{"formula": "CeP5O14 (Pmna, 80 atoms per cell, 293 K, diffraction)", "source": "lab-measured", "unit cell volume": "1048 Å³, or 13.10 Å³ per atom"}